Computed values

[revPBE] Al2Mn3O12Si3 garnet: formation enthalpy = -2.25 eV per atom; vs observed: formation enthalpy = -5695 kJ/mol (polycrystal)
[r2SCAN] AlSc2Zn2 (#71): Zn quadrupolar coupling constant C_Q (absolute value) = 5.45 MHz, position of the highest-frequency peak in the zinc NQR spectrum = 1.62 MHz, V_zz at the Al nucleus = 0.84 ×10²¹ V/m², Al-site field-gradient asymmetry parameter = 0.00, Al quadrupolar coupling constant C_Q (absolute value) = 2.98 MHz, position of the highest-frequency peak in the aluminum NQR spectrum = 0.894 MHz